First-principles data

MoSi2-type Ti2Zn in I4/mmm / r2SCAN / worst-axis ρ0λ: 13.9 ×10⁻¹⁶ Ω m²
SnZn2Se4 in I-42m / r2SCAN+rVV10 shifted to the HSE06 gap / real part of the refractive index at 589 nm with the electric field perpendicular to c: 3.08 / index of refraction along c at a wavelength of 589 nm: 3.00
U2FeS5 in C2/c / r2SCAN / elastic stiffness C11: 133 GPa / elastic stiffness C12: 56.5 GPa / elastic stiffness C13: 60.6 GPa / elastic stiffness C22: 108 GPa / elastic stiffness C23: 77.1 GPa / elastic stiffness C33: 150 GPa
PdTmGe in Imm2 / r2SCAN / Tm 5d orbital occupancy per atom: 2.0 / centre of gravity of the occupied Tm 5d states with respect to the Fermi energy: -2.85 eV / Pd 4d orbital occupancy per atom: 9.2 / centre of gravity of the occupied Pd 4d states with respect to the Fermi energy: -3.66 eV / Ge 4s orbital occupancy per atom: 1.3 / centre of gravity of the occupied Ge 4s states with respect to the Fermi energy: -9.06 eV
HgPt5P in P4/mmm / r2SCAN / interband imaginary permittivity ε″ at 3 eV: 12 / interband imaginary permittivity ε″ at 5 eV: 6.5
AlMg4B10 in P6/mmm / r2SCAN / elastic stiffness C11: 490 GPa / elastic stiffness C12: 61.5 GPa / elastic stiffness C13: 17.1 GPa / elastic stiffness C33: 327 GPa / elastic stiffness C44: 66.7 GPa
C7H7MnN7O in Cc / r2SCAN+rVV10 / elastic stiffness C11: 32.3 GPa / elastic stiffness C12: 12.3 GPa / elastic stiffness C13: 20.5 GPa / elastic stiffness C22: 23.0 GPa / elastic stiffness C23: 8.2 GPa / elastic stiffness C33: 27.5 GPa
interface of Zn0.375Mg0.625S0.8125Te0.1875 with ZnTe0.0625Se0.9375 grown on GaAs(001) / HSE06 with spin–orbit coupling / conduction band step from the first layer to the second layer: -0.331 eV / valence band step from the second layer to the first layer: -0.530 eV / calculated band gap of the first layer: 3.040 eV / calculated band gap of the second layer: 2.180 eV
ruthenium oxide in Pbcn / r2SCAN / interband imaginary permittivity ε″ at 0.5 eV: 44 / interband imaginary permittivity ε″ at 0.75 eV: 36 / interband imaginary permittivity ε″ at 1 eV: 26 / interband imaginary permittivity ε″ at 1.25 eV: 26 / interband imaginary permittivity ε″ at 1.5 eV: 24 / interband imaginary permittivity ε″ at 2 eV: 7.0
Pt5Ni4 in I4/mmm / r2SCAN with spin–orbit coupling / magnetocrystalline anisotropy constant: -3.42 MJ/m³ / anisotropy energy E_ani: -0.65 meV per magnetic atom / spin magnetisation: 0.53 T
fct PtCo, under uniaxial strain of +2.4% in the [110] direction, other dimensions fixed / r2SCAN / net magnetization: 1.23 μB per atom [experiment: unstrained PtCo (P4/mmm): net moment 1.2 μB/atom]
GaIn3N4 in Cm / r2SCAN / αV/3 at 200 K: 2.8 10⁻⁶/K / αV/3 at 300 K: 4.2 10⁻⁶/K / αV/3 at 400 K: 5.0 10⁻⁶/K / αV/3 at 500 K: 5.4 10⁻⁶/K / αV/3 at 700 K: 5.8 10⁻⁶/K / αV/3 at 1000 K: 6.1 10⁻⁶/K